Computed values

Ba3CuTi2O8 (C2/m) by HSE06 hybrid DFT → calculated minimum direct band gap 3.94 eV
Heusler FeCo2Ge, -0.8% [111] uniaxial strain by DFT-LDA → magnetic moment 1.3 Bohr magnetons per atom [measured: unstrained FeCo2Ge (Fm-3m): saturation moment per atom 1.42 μB (polycrystal, saturation magnetisation at 5 K)]